La2CuZn3Ge4 (P-4m2) by r2SCAN -> electrons per atom (filled shells, La 5d) 2.3, band centre from the Fermi level (filled shells, La 5d) -3.21 eV, electrons per atom (filled shells, La 4f) 0.2, band centre from the Fermi level (filled shells, La 4f) -1.80 eV, electrons per atom (filled shells, Cu 3d) 9.7, band centre from the Fermi level (filled shells, Cu 3d) -3.41 eV
Ba2BiIrO6 (P-1, No. 2) by r2SCAN -> net moment 0.0 μB per atom
C10H16Ag2Br4N4 (P21/c) by HSE06 -> calculated band gap 4.2 eV
Fe2Si3 (Pbcn, No. 60) by r2SCAN -> nearest neighbours (Fe–Si) 2.21 Å
CuCd3Cl8 (C2/m) by r2SCAN+rVV10 -> calculated layer band gap 0.65 eV, calculated layer least direct gap 0.65 eV
Mn2Pd3Au2 (C2/m, No. 12) by r2SCAN -> field gradient Vzz (Mn) 1.02 ×10²¹ V/m², field gradient's asymmetry (Mn) 0.64, quadrupole coupling size (Mn) 8.14 MHz, highest NQR line (Mn) 2.29 MHz
CoFe5(PO4)6 (R3) by r2SCAN+U -> shear modulus 54.4 GPa, Young's modulus 146 GPa, Poisson ratio 0.34, density 3.54 g/cm³, hydrostatic bulk modulus 153 GPa, universal anisotropy index 0.23
CsCl-type PrHg(110) on a cubic CdSe(110) substrate by r2SCAN+rVV10 (remark: this method failed a lab check: work of separation) -> work of separation 1.45 J/m²
CrNi3Zn2 (P4/mmm) by r2SCAN -> lowest optical phonon at the zone centre (negative if imaginary) 107.1 cm⁻¹
KAgYCl5 (C2/c, No. 15) by r2SCAN+rVV10 -> calculated least direct gap 3.96 eV
Ta3V3CN2 (P3m1, No. 156) by r2SCAN+SOC -> energy of formation -0.8 eV per atom
NaBa4Sb3O12 (Im-3m, No. 229), O vacancy, position 12d, fractional coordinates 0.25, 0, 0.5, growth limit with the lowest E_form for this defect by r2SCAN with HSE06 band edges -> formation energy with Fermi level in mid gap -0.05 eV
Li2NpBr6 (P-31m) by HSE06 -> calculated band gap 3.0 eV
YScMg6 (P4/mmm, No. 123) by r2SCAN -> nearest neighbours (Mg–Mg) 3.17 Å, nearest neighbours (Sc–Mg) 3.17 Å, nearest neighbours (Y–Mg) 3.28 Å
CoGe3 (Cmce, No. 64) by r2SCAN -> plasma frequency 3.94 eV, rms Fermi velocity 4.81 ×10⁵ m/s, resistivity times mean free path 17.0 ×10⁻¹⁶ Ω m², lowest plasma frequency 3.01 eV, highest plasma frequency 4.41 eV, resistivity times mean free path along best axis 14.5 ×10⁻¹⁶ Ω m²
barium metatitanate (C2221, No. 20) by r2SCAN -> distance to the next valence band 0.00 eV
Nb6CN2 (P312, No. 149) by HSE12 -> bulk modulus 287 GPa
LuZnFeO4 (P21/m, No. 11) by HSE06 -> calculated least direct gap 3.90 eV, density 7.00 g/cm³, energy above competing phases 21 meV/atom
R-3m Bi2Te3(0001) on P-3m1 Ge2Sb2Te5(0001) by r2SCAN+rVV10 -> work of separation 0.33 J/m², shortest distance across 3.92 Å
HfMoO4 (C2/m) by HSE06 -> sizes of the largest moments within atomic spheres (Mo) 1.13 μB
potassium pentachlorooxorhenate(V) (Pnma, No. 62), (011) surface plane, KCl-terminated, with Cl and O beneath, from the bulk band edges by r2SCAN+rVV10 -> surface ionization energy 5.2 eV
Ca4RhBi (C2/c, No. 15) by r2SCAN -> states at Fermi level with spin-orbit coupling 0.40 per eV per atom
A15 Cr3Ir by SevenNet-0 (machine-learned potential) (remark: without LO-TO splitting) -> top optical phonon 223 cm⁻¹
amorphous Al0.7La0.3O1.5 on 4H-SiC by r2SCAN with hybrid band edges (remark: a learned potential made the glass; this method failed a lab check: barrier for electrons) -> electron barrier 1.032 eV
K4EuP2S8 (Ibam, No. 72) by r2SCAN+rVV10 shifted to the HSE06 gap -> calculated onset above band gap 0.02 eV, onset of direct absorption at 10 per μm 5.36 eV, direct absorption at 589 nm 0.00 per μm, efficiency of an ideal solar cell 0.5 μm thick by direct absorption 8.8 %
TbN (Fm-3m), at 600 K by r2SCAN -> frequency below which heat is carried (50%) 115 cm-1, frequency below which heat is carried (90%) 340 cm-1
AlIrTeO6 (P-421m, No. 113) by HSE06 -> net moment 0.0 μB per atom
moly disilicide (Cmcm, No. 63) by PBEsol (remark: without LO-TO splitting) -> top optical phonon 359 cm⁻¹ [expt.: MoSi2 (I4/mmm): highest zone-centre phonon 440 cm⁻¹ (Raman scattering)]
Y10PtAl3 (P63/mmc, No. 194) by r2SCAN -> sizes of spin moments (with spin-orbit coupling, Y) 0.09 μB, net spin moment (with spin-orbit coupling) 2.23 μB per formula unit
ordered Mg0.5Zn0.5Br2 (P21/c, No. 14) by r2SCAN -> bulk modulus 15 GPa
Ag2Zn3F8 (C2/m), electrons by HSE06 with spin–orbit coupling -> Seebeck coefficient at 900 K (doping 1e+18 per cm³) -549 μV/K, Seebeck coefficient at 900 K (doping 1e+19 per cm³) -352 μV/K, Seebeck coefficient at 900 K (doping 1e+20 per cm³) -167 μV/K
La3AuSn3 (C2/m, No. 12) by r2SCAN -> volume 29 Å³ per atom